Compound; Symmetry; System; experiment; Method; Volume [Å³/atom]
tetragonal Hf₇O₁₆Zr; #119; -; -; r²SCAN; 11
trigonal In₂Te₃; #164; -; In2Te3 (F-43m): volume 35.18 Å³/atom (diffraction); optB86b-vdW; 34
LaY3Sb2Se2; Pm; -0.5% biaxial strain in the (100) plane; -; PET-OMAD-S (machine-learned potential); 27
rhombohedral C₂SiTi; #160; -; -; PET-OMAD-S (machine-learned potential); 12
tetragonal AuCeO; #129; -; -; r²SCAN; 19
triclinic Br₈Cu₂KMo; #2; -; -; r2SCAN+U+rVV10; 30
orthorhombic Cl₂FRb₃; #71; -; -; r2SCAN+rVV10; 30
orthorhombic CoMn₂Sn₃; #65; -; -; GGA-PBEsol; 17
V3Ga3Al2; Pmmm; -; -; GGA-PBEsol; 14
thortveitite-type In₂O₇Si₂; -; -; volume 11.89 Å³/atom (300 K, diffraction); r2SCAN+rVV10; 12
monoclinic S₄TiZr; #10; -; -; LDA; 19
monoclinic As₂CdSi; #8; -; -; GGA-PBEsol; 25
hexagonal RuS₆V₃; #182; -; -; r²SCAN; 16
trigonal GdMo₂O₈Tl; #164; -; -; r²SCAN; 20
double perovskite Ba2ScNbO6; Fm-3m; -; -; r²SCAN; 14
tetragonal Br₆Cs₂HgPd; #139; -; -; PET-OMat-S (machine-learned potential); 37
tetragonal Ga₂IrRuY; #119; -; -; r²SCAN; 18
monoclinic AcBa₂NaSe₄; #10; -; -; r2SCAN+rVV10; 33
Ca2IrH5; I4mm; -; -; r²SCAN; 12
zircon GdO₄V; -; (100) in-plane biaxial strain of +0.75%; unstrained GdO4V (I41/amd): volume 13.86 Å³/atom (293 K, diffraction); PET-OMat-S (machine-learned potential); 14
AlB2-type B₂Sc; -; (0001) in-plane biaxial strain of +0.8%; unstrained B2Sc (P6/mmm): volume 10.08 Å³/atom (diffraction); GGA-PBEsol; 10
orthorhombic Hf₂Pd₃Zr; #65; -; -; r²SCAN; 18
YScPt; P4/nmm; -; -; rMS-RPBEl; 24
tetragonal La₅MgS₈; #82; -; -; r²SCAN; 24